Simulation summary

CaN2 (I4/mmm); r²SCAN+rVV10, from the Fermi surface; mean plasma energy ħω_p: 5.62 eV
SrCo₂PtO₆ (C2/m, #12), temperature: 300; DFT (r2SCAN); r2SCAN Boltzmann-transport lattice thermal conductivity κ_l along the best-conducting direction at 300 K: 26.97 W/mK; smallest principal value of the lattice thermal conductivity tensor at 300 K calculated with the r²SCAN functional: 5.43 W/mK; lattice thermal conductivity anisotropy κ_max/κ_min at 300 K (r2SCAN): 5.0; mean κ_lat at 300 K with no phonon–isotope scattering (r2SCAN phonon BTE): 18.21 W/mK; r2SCAN average phonon linewidth-to-frequency ratio at 300 K: 0.6 %; fraction of the phonon thermal conductivity carried by interband tunneling at 300 K (r2SCAN BTE): 1 %
HfTa₄C₅ (I4/m, #87), interstitial hydrogen; DFT (r2SCAN); interstitial hydrogen binding energy: -1.88 eV; ΔV_rel(H_i): 3.7 Å³; change in total magnetic moment of the cell on adding one H atom: 0.00 Bohr magnetons
LiCoTaSe₄ (R3m, #160); DFT (r2SCAN); energy above the convex hull of competing phases: 55 meV per atom; total density of states (TDOS) at E_F: 0.45 per eV per atom
TiMn2B4 (Immm); DFT (r2SCAN); maximum on-site magnetic moment: 2.35 Bohr magnetons; net magnetization: 0.90 T; absolute spin polarisation at the Fermi level: 2 %; energetic preference for ferromagnetism over the lowest-lying alternative ordering: 24 meV per magnetic atom
TbOH (F4̄3m, #216); DFT-PBE (remark: 4f moments left out); net magnetic moment μ: 0.00 Bohr magnetons per atom
ZnTe:P (N_P = 10^18 cm⁻³, T_growth = 900 °C, anion share = 0.4); HSE (33% exact exchange) defect energies with mass action; log₁₀ of the valence-band hole concentration in cm⁻³: 17.87; base-10 logarithm of the compensating charge per cubic centimeter: 13.58; chemical potential excess over saturation: -0.574 eV
c-BAs, pressure: 12 GPa; HSE06@PBE; calculated band gap E_g: 1.76 eV; vs experiment: BAs (cubic (zinc blende), F-43m) at ambient pressure: band gap 1.82 eV (single crystal, 300 K, UV-visible absorption)
vacancy-ordered double perovskite Cs₂PtI₆; DFT (r2SCAN); Hill shear modulus: 5.79 GPa; Hill-averaged Young's modulus: 14.64 GPa; elastic constant C11: 15.54 GPa; elastic constant C12: 7.74 GPa; elastic constant C44: 7.55 GPa
NaLi₂BiO₄ (Cmmm, #65); DFT-PBEsol; net magnetic moment μ: 0.00 Bohr magnetons per atom
Ba₃InN (C2/m, #12); DFT (r2SCAN); crystal density: 4.95 g cm⁻³; energy above the convex hull of competing phases: -11 meV per atom; cohesive energy E_c: 3.26 eV per atom; total density of states (TDOS) at E_F: 0.42 per eV per atom
Cs₂PdAt₆ (I4/mmm, #139); hybrid DFT (HSE06); calculated smallest direct band-gap energy E_g,dir: 0.95 eV
ScBe₂B₂C (I4/mmm, #139); DFT (r2SCAN); formation energy per atom: -0.29 eV per atom
Cs3Mn2AuO4 (Pmna); DFT (r2SCAN); maximum on-site magnetic moment: 2.97 Bohr magnetons; net magnetization: 0.00 T; energetic preference for ferromagnetism over the lowest-lying alternative ordering: -128 meV per magnetic atom
NiAs-type TiAs; DFT-PBE; formation energy per atom: -0.91 eV per atom
B₂TeO₆ (P2₁/c, #14); DFT (r2SCAN); total (electronic + ionic) dielectric constant: 6.3
Na₂NiFe₂O₅ (C2/m, #12); r²SCAN+U; net magnetic moment μ: 0.00 Bohr magnetons per atom
ReO3-type ScF₃; DFT-PBE; calculated band gap E_g: 6.14 eV
NaCl-type SrO; hybrid DFT (HSE06); calculated smallest direct band-gap energy E_g,dir: 4.89 eV; vs experiment: smallest direct gap 5.79 eV (at X, at an unstated temperature, by optical measurements, on a single crystal)
MoGaB (Pmma, #51); DFT (r2SCAN); crystal density: 7.54 g cm⁻³; energy above the convex hull of competing phases: 149 meV per atom; cohesive energy E_c: 5.10 eV per atom; total density of states (TDOS) at E_F: 0.47 per eV per atom
MgRuB (Pnma, #62); a learned potential, quasi-harmonic to first order, on a structure that the potential relaxed and DFT didn't; average linear thermal expansion coefficient at 300 K (machine-learning potential): 10.1 ppm/K; average Grüneisen parameter at 300 K from a machine-learning potential: 1.74; thermal pressure coefficient at 300 K from a machine-learning potential: 4.94 MPa/K; MLIP-predicted coefficient of thermal expansion α_a at 300 K: 11.4 ppm/K; linear thermal expansion coefficient along the b axis at 300 K from a machine-learned potential: 22.0 ppm/K; α_c (300 K, MLIP): -3.1 ppm/K
CsI (R-3); DFT-PBE; formation energy per atom: -1.47 eV per atom; vs experiment: CsI (Pm-3m): formation enthalpy -337 kJ/mol (298 K)
ordered K₀.₅Na₀.₅Si (C2/c, #15); DFT (r2SCAN); mean atomic volume: 28.8 A^3/atom
Li₃V₂Si₂O₁₀ (Cm, #8); r²SCAN+U (remark: the magnetic order is undecided); net magnetic moment μ: 0.00 Bohr magnetons per atom
tavorite-type Fe(SO₄)(OH); r²SCAN+U; maximum on-site magnetic moment: 4.02 Bohr magnetons; net magnetization: 0.00 T; energetic preference for ferromagnetism over the lowest-lying alternative ordering: -72 meV per magnetic atom; vs experiment: Fe(SO4)(OH) (Pnma): ordered moment 4.55 μB (for Fe, 4.2 K, neutron powder diffraction)
LiCaAs (P-62m); r²SCAN+rVV10; crystal density: 3.27 g cm⁻³; energy above the convex hull of competing phases: 7 meV per atom; cohesive energy E_c: 3.53 eV per atom
CuInSe₂ containing 10^19 Mg atoms/cm³, grown at 850 °C, anion richness 1 (0 = anion-poor, 1 = anion-rich) and copper share 1; VASP (PBEsol with hybrid band edges); base-10 logarithm of the compensating charge per cubic centimeter: 20.71; chemical potential excess over saturation: -0.587 eV
CoMnO₂ (Pmc2₁, #26); r²SCAN+U; crystal density: 4.80 g cm⁻³; energy above the convex hull of competing phases: 19 meV per atom
LiPt₂Ag₂ (R3̄m, #166); DFT (r2SCAN); crystal density: 13.30 g cm⁻³; energy above the convex hull of competing phases: 49 meV per atom; cohesive energy E_c: 4.00 eV per atom; total density of states (TDOS) at E_F: 0.32 per eV per atom
BiHgOBr (P4/nmm, #129); r²SCAN+rVV10; net magnetic moment μ: 0.00 Bohr magnetons per atom
MnFeGaO4 (Cm); r²SCAN+U; crystal density: 5.34 g cm⁻³; energy above the convex hull of competing phases: 53 meV per atom; total density of states (TDOS) at E_F: 0.03 per eV per atom
MgBeSe₂ (I4̄2d, #122); r²SCAN, with polar phonons by Feynman's polaron; phonon-renormalised electron mass (Fröhlich polaron): 0.437 m₀